Simulation summary

## Heusler LuNi2Sn in Fm-3m
r2SCAN results
formation energy: -0.5 eV per atom

## Sr2NbMoO6 in P21/c
r2SCAN results
formation energy: -2.9 eV per atom

## hcp Mg in P63/mmc, +1.5% biaxial strain in the (0001) plane
PBEsol results
density of states within about 0.2 eV of the Fermi level: 0.434 states/eV per atom
mean Fermi velocity: 9.254 10⁵ m/s
Drude plasma energy (mean over directions): 7.675 eV
Drude plasma energy (in the basal plane): 7.559 eV
Drude plasma energy (along c): 7.901 eV
resistivity times mean free path, ρλ (mean over directions): 9.555 10⁻¹⁶ Ω m²

## TiAgCuW in P4mm
PBEsol results
lowest optical phonon at the zone centre (negative if imaginary): 78.43 cm⁻¹

## SrCaGa6 in Pmm2
r²SCAN+rVV10 results
highest plasma frequency of any direction: 4.71 eV
difference between the highest and the lowest plasma frequency: 2.97 eV

## Na2AcCmPo4 in I-4m2
r2SCAN results
formation energy: -1.3 eV per atom

## SrMgAl in Pnma
r2SCAN results
density: 2.66 g/cm³
energy above competing phases: 47 meV/atom
cohesive energy: 2.52 eV/atom
states at Fermi level: 0.75 per eV per atom

## KCo2AsTe in I4mm
r2SCAN results
density: 5.46 g/cm³
energy above competing phases: 188 meV/atom
cohesive energy: 3.39 eV/atom
states at Fermi level: 0.65 per eV per atom

## AgP8I in P21/m
HSE06 results
computed band gap: 0.9 eV

## TiFeGe in P-62m
r2SCAN results
spin polarisation of a current along its best direction: 0.0 %
largest altermagnetic splitting: 0.00 eV
mean altermagnetic splitting: 0.000 eV

## Mo4PdP5 in P63/mmc
a learned potential, quasi-harmonic to first order, on a structure that the potential relaxed and DFT didn't results
mean linear thermal expansion at 300 K by a learned potential: 6.1 10⁻⁶/K
mean linear thermal expansion from 300 to 1000 K by a learned potential: 6.8 10⁻⁶/K
mean Grüneisen parameter at 300 K by a learned potential: 1.55
thermal pressure coefficient at 300 K by a learned potential: 3.81 MPa/K
thermal expansion along a at 300 K by a learned potential: 1.7 10⁻⁶/K
thermal expansion along b at 300 K by a learned potential: 1.7 10⁻⁶/K

## HfMoN in P3m1
PET-OMat-S (machine-learned potential) results
volume: 14 Å³ per atom

## BaCl2·2H2O in P4/nmm
r2SCAN results
volume: 14 Å³ per atom
lab value: BaH4Cl2O2 (P21/c): volume 14.52 Å³/atom (diffraction)

## hcp Lu, (0001)-plane biaxial strain: +1%
PBEsol results
resistivity times mean free path, ρλ (in the basal plane): 13.78 10⁻¹⁶ Ω m²
resistivity times mean free path, ρλ (along c): 5.917 10⁻¹⁶ Ω m²
energy relative to the unstrained cell: 1.878 meV/atom
mean in-plane stress, positive in tension: 1.128 GPa

## infinite-layer CaCuO2, at 5 GPa
PBEsol results
computed band gap: 0.0 eV
lab value: CaCuO2 (P4/mmm) at ambient pressure: band gap 1.5 eV

## LiRaF3 in P63/mmc
HSE06 results
magnetic moment: 0.0 μB per atom